According to HSE06, Lu3ZrAs4 (Cmmm) (on the lattice of Y3ZrAs4) has a computed bandgap energy of 0.00 eV.
According to r2SCANh, strontium metaniobate (Pnma, orthorhombic) has a computed bandgap energy of 4.29 eV. As measured, SrNb2O6 (P21/c) has a band gap of 4.18 eV (powder, UV-vis diffuse reflectance absorption edge).